1. double perovskite CaO6Sr2W in No. 14: optB86b-vdW calculated minimum direct band gap 3.20 eV; vs experiment: band gap 3.6 eV (powder, diffuse reflectance)
2. C13H14O3S2 in No. 4: HSE06 calculated minimum direct band gap 4.32 eV, calculated energy gap including spin-orbit interaction 4.29 eV
3. AgB2Br8Tl in No. 148: r2SCAN+rVV10 calculated minimum direct band gap 3.93 eV, calculated energy gap including spin-orbit interaction 3.59 eV
4. CuScOTe in P4/nmm: HSE06 calculated minimum direct band gap 1.90 eV, calculated energy gap including spin-orbit interaction 1.20 eV, calculated minimum direct band gap with spin-orbit coupling 1.66 eV
5. CaO6Sr2Ta in No. 12: HSE06 calculated minimum direct band gap 0.10 eV
6. Al2O5Pb in No. 63: HSE06 calculated minimum direct band gap 3.28 eV
7. Rb7O2Br3 in I4/mmm: HSE06 calculated minimum direct band gap 1.70 eV, calculated energy gap including spin-orbit interaction 1.70 eV
8. AuGaTe2 in No. 122: HSE06 calculated minimum direct band gap 0.19 eV
9. tantalum(IV) iodide in No. 12: HSE06+D3 calculated minimum direct band gap 1.02 eV, theoretical density 6.80 g/cc, signed distance to the hull of all other phases (positive above) -7 meV/atom
10. magnesium monosulfide in No. 160: GW (G0W0@r2SCAN) calculated minimum direct band gap 5.56 eV, Z factor at the valence band edge 0.79, quasi-particle pole strength at the conduction band bottom 0.83
11. K2ZnV2O7 in C2/c: r2SCAN+U calculated minimum direct band gap 3.61 eV
12. Mg4O5V in No. 87: HSE06 calculated minimum direct band gap 3.25 eV